Calculated properties

Formula	Symmetry	System	Functional	Remark	Result	expt.
AuAlS2	P2/c	-	SevenNet-0 (machine-learned potential)	-	mean atomic volume 19.3 Å³ per atom	-
RbAgPbF6	P312, trigonal	fixed CsAgPbF6 cell	optB88-vdW	doubtful: it relaxed to a cell whose proportions differ from the given one's by over 8%	theoretical energy band gap 0.71 eV	-
Pm-3m PrCd(110) with a Pm-3m TmTl(110) overlayer	-	-	r2SCAN+rVV10	-	ideal work of separation 2.12 J m-2; minimum interfacial distance 3.23 Å; CPD 0.26 eV	-
Ru5Pt(11-20) surface	P-6m2, hexagonal	8.1 Å thick layer	HSE	-	theoretical energy band gap 0.00 eV	-
manganese distannide (MnSn2)	I4/mcm, tetragonal	-	PBEsol+DMFT	-	largest local d moment surviving at long times in the paramagnet 2.873 μB; maximum short-time (τ = 0) d-shell moment 3.200 μB	-
magnesium metavanadate (MgV2O6)	C2/m, monoclinic	-1.6% equibiaxial strain in (010)	HSE	without LO-TO splitting	highest Γ-point phonon frequency 1063 cm⁻¹	unstrained MgV2O6 (C2/m): highest zone-centre phonon 925 cm⁻¹ (powder, Raman)
Zr3Cu4Si2(10-10) surface	P-62m, hexagonal	terminated by a half-occupied layer of Cu over ZrCu2	r²SCAN	-	workfunction 4.09 eV	-
La2NiN2	I4/mmm, tetragonal	-	r²SCAN	-	elastic stiffness C11 201 GPa; elastic stiffness C12 75.3 GPa; elastic stiffness C13 65.5 GPa; elastic stiffness C33 253 GPa; elastic stiffness C44 35.3 GPa; elastic stiffness C66 69.6 GPa	-
LiPu(HF2)2F2	P21/c, monoclinic	-	r²SCAN	-	E_above_hull 94 meV atom⁻¹; atomization energy per atom 4.38 eV/atom; mass density 5.26 g/cm³; formation energy per atom including spin-orbit coupling -2.884 eV/atom	-
LiBaNpN3	Cmcm, orthorhombic	-	r²SCAN	-	average volume of lithium atoms by Bader partitioning 2.6 Å³; average volume of barium atoms by Bader partitioning 24.4 Å³; average volume of neptunium atoms by Bader partitioning 15.5 Å³; average volume of nitrogen atoms by Bader partitioning 15.5 Å³	-
Sr2Ga2Ge	C2/m	-	r²SCAN	-	density of electronic states at ε_F 0.25 per eV per atom	-
Ce2(CN2)N2	P-3m1, trigonal	at 300 kelvin	r²SCAN	-	median velocity of phonons carrying heat along the best-conducting direction 2.3 km/s	-
Ni3(AsO4)2	P-1	-	r2SCAN+U	-	number of electrons in occupied 2p states per O atom 5.1; occupied O 2p band center relative to the valence band maximum -3.11 eV	-
Ag2PdGaF6	P-1	-	r2SCAN shifted to the HSE06 gap	-	long-wavelength limit of the optical refractive index n_∞ 1.86; electronic dielectric constant 3.48; real part of the complex refractive index at 589 nm 1.98; long-wavelength refractive-index anisotropy 0.243; birefringence Δn at 589 nm 0.371; photon energy at which the direct absorption coefficient reaches 1 μm⁻¹ 2.52 eV	-
junction between MgSSe (43.75% Se) and Cd0.5Mg0.5Se0.875Te0.125, (110) orientation, at the in-plane lattice constant of InP	-	-	HSE06+SOC	-	conduction band lineup (Cd0.5Mg0.5Se0.875Te0.125 measured from MgS0.5625Se0.4375) -0.615 eV; valence band lineup (MgS0.5625Se0.4375 measured from Cd0.5Mg0.5Se0.875Te0.125) -0.985 eV; theoretical bandgap of MgS0.5625Se0.4375 3.67 eV; theoretical bandgap of Cd0.5Mg0.5Se0.875Te0.125 2.07 eV	-
ThCr2Si2-type BaRh2As2	I4/mmm, tetragonal	+1% uniaxial deformation along [001]	GGA-PBEsol	-	average DOS within approximately ±0.2 eV of the Fermi level 0.625 states/eV per atom; elastic strain energy 0.347 meV atom⁻¹; σ (uniaxial, tension positive) 0.683 GPa	-